Compound & Symmetry & System & Functional & Remark & Result & measured \\
\hline
orthorhombic NbNF & #59 & - & r2SCAN+rVV10 & - & theoretical density 5.53 g/cm^3; energy relative to competing phases 139 meV/atom; atomization energy per atom 6.15 eV atom⁻¹; DOS(E$_{F}$) 0.45 per eV per atom & - \\
Rb2PtTe2 & Immm & - & r2SCAN+rVV10 & - & ΔE$_{f}$ -0.94 eV atom⁻¹ & - \\
perovskite KMgF$_{3}$ & - & biaxial ε$_{∥}$ = +0.8%, (001) plane & PET-OMAD-S (machine-learned potential) & - & mean κ$_{lat}$ (T = 300 K) 5.267 W m-1 K-1; lattice thermal conductivity perpendicular to the c axis at 300 K 5.187 W m-1 K-1; c-axis phonon thermal conductivity κ$_{ph}$ at T = 300 K 5.426 W m-1 K-1; lattice thermal conductivity (κ$_{xx}$ + κ$_{yy}$ + κ$_{zz}$)/3 at 300 K with one isotope per element 5.312 W m-1 K-1 & unstrained KMgF3 (Pm-3m): thermal conductivity = 10 W/(m K) (295 K) \\
monoclinic Tl$_{2}$CN$_{2}$ & #12 & - & r2SCAN+rVV10 & - & theoretical density 7.49 g/cm^3; energy relative to competing phases 82 meV/atom; atomization energy per atom 4.33 eV atom⁻¹ & - \\
rhombohedral MgZn$_{4}$S$_{5}$ & #160 & - & PBE & - & ΔE$_{f}$ -1.03 eV atom⁻¹ & - \\
rhombohedral Hg$_{3}$TeF$_{6}$ & #148 & - & rev-vdW-DF2 & - & ΔE$_{f}$ -1.51 eV atom⁻¹ & - \\
orthorhombic NaAg$_{2}$SbS$_{4}$ & #23 & - & r2SCAN+rVV10 & - & theoretical density 4.36 g/cm^3; energy relative to competing phases 59 meV/atom; atomization energy per atom 3.22 eV atom⁻¹ & - \\
trigonal MnSiF$_{6}$ & #149 & - & PBE0 & - & E$_{g}$ (PBE0) 7.81 eV & - \\
tetragonal NiCu$_{2}$Zn & #123 & - & r²SCAN & - & electrical resistivity of a square nanowire 8 nm wide at 300 K (r2SCAN) 15.2 uOhm cm & - \\
cubic HfPtSi & #216 & biaxial ε$_{∥}$ = +0.75%, (111) plane & GW (G0W0@PBE) & - & theoretical band gap 1.58 eV & - \\
cubic Li$_{4}$HI$_{3}$ & #221 & - & PET-OMAD-S (machine-learned potential) & - & isotropic shear modulus μ (Hill approximation) 14.60 GPa; isotropic Young's modulus in the Voigt–Reuss–Hill (VRH) scheme 36.19 GPa; highest Γ-point phonon frequency of the simulation cell 296.9 1/cm; Poisson's ratio ν$_{H}$ in the Hill approximation 0.239; longitudinal acoustic velocity (polycrystalline average) 3.419 km s⁻¹; transverse elastic wave velocity in the polycrystal 2.001 km s⁻¹ & - \\
rhombohedral CsGeBr$_{3}$ & #160 & - & vdW-DF-cx & - & theoretical minimum direct energy gap 3.82 eV & - \\
trigonal BeZnSeTe & #156 & biaxial ε$_{∥}$ = -1.5%, (0001) plane & PET-OMat-S+D3(BJ) (machine-learned potential) & - & volume 21.7 Å³ per atom & - \\
trigonal LiMnFeF$_{6}$ & #149 & - & r2SCAN+U & - & largest local moment 4.26 μB; μ_0M_s 0.00 T; magnetic energy difference ΔE = E$_{other}$ − E$_{FM}$ (lowest-energy other order) -76.9 meV per magnetic atom & - \\
orthorhombic Cr$_{2}$Se$_{2}$Cl & #62 & double counting: fixed, kelvin: 600 & PBEsol+DMFT at 600 K with a fixed double counting & - & magnetic-ion contribution to the states at the poorer edge of the DMFT gap (0 if there is no gap or a wide band sets it) 0.0 % & - \\
LiSi & I41/a & - & HSE06 & - & theoretical band gap 0.22 eV & - \\
MgZnSe2 & P3m1 & - & PBEsol & - & lowest zone-center optical phonon frequency (negative if imaginary) 50.12 1/cm; average electronic part of the relative permittivity 6.023; directionally averaged long-wavelength refractive index 2.454 & - \\
rhombohedral CdInAlO$_{4}$ & #160 & - & RPBE & - & ΔE$_{f}$ -1.70 eV atom⁻¹ & - \\
face-centered cubic Pt & - & - & r²SCAN & - & volume 15.3 Å³ per atom & volume = 15.08 Å³/atom (diffraction) \\
rhombohedral NaLiTa$_{2}$O$_{6}$ & #146 & under uniaxial strain of -3% in the [11$\bar{2}$0] direction & PET-OMAD-S (machine-learned potential) & - & E$_{strained}$ − E$_{unstrained}$ 6.273 meV/atom; stress along the uniaxial loading direction (positive for tension) -5.835 GPa & - \\
tetragonal BeO & #136 & - & PET-OMAD-S (machine-learned potential) & - & bulk modulus K 199 GPa & BeO (wurtzite, P63mc): bulk modulus = 222.83 GPa (298 K, isothermal, Hill average of single-crystal elastic constants, ultrasonic pulse) \\
CrTiO3(OH) & Pmc21 & - & r2SCAN+U & - & volume 9.7 Å³ per atom & - \\
hexagonal La$_{3}$WO$_{6}$(BO$_{3}$) & #173 & - & HSE06 with spin-orbit coupling & - & proportion of conduction band edge spin polarization along one axis, HSE06 hybrid functional 49 %; conduction-band-edge spin splitting calculated with HSE06 4 meV; HSE06 band-gap energy (SOC included) 4.83 eV; HSE06 spin splitting at the valence band maximum 11 meV; Rashba spin-orbit coupling parameter at the bottom of the conduction band in HSE06 0.05 eV Å; overall proportion of CBM spin polarization along one axis from HSE06 49 % & - \\
tetragonal RbBa$_{2}$Ta$_{3}$O$_{10}$ & #107 & - & HSE06 & - & theoretical band gap 1.95 eV & - \\
B19 WIr & #51 & - & PET-OMAD-S (machine-learned potential) & without LO-TO splitting & highest Γ-point phonon frequency 182 1/cm & - \\
tetragonal V$_{5}$Mn$_{4}$Cu & #123 & - & r²SCAN & the magnetic order is undecided & total magnetic moment per atom 0.00 μB/atom & - \\
tetragonal RbBF$_{4}$ & #137 & - & evGW0 & - & theoretical band gap 13.32 eV & - \\
TiTaB2 & P4/mmm & - & PBE & - & electronic density of states near the Fermi level (within about 0.2 eV) 0.334 states/eV per atom; mean Fermi speed 7.107 10⁵ m/s & - \\
monoclinic BiSiBr$_{5}$ & #11 & - & r2SCAN+D4 & - & theoretical density 4.08 g/cm^3; energy relative to competing phases 63 meV/atom & - \\
tetragonal Cs$_{2}$CaV$_{4}$O$_{12}$ & #123 & - & TPSS & - & hole effective mass (harmonic mean over directions) 2.722 m₀ & - \\
orthorhombic Tl$_{2}$Pd$_{3}$S$_{4}$ & #69 & - & r²SCAN & - & total magnetic moment per atom 0.00 μB/atom & - \\
orthorhombic KNaBi$_{2}$Ti$_{4}$O$_{12}$ & #38 & - & HSE06 & - & theoretical minimum direct energy gap 4.14 eV & - \\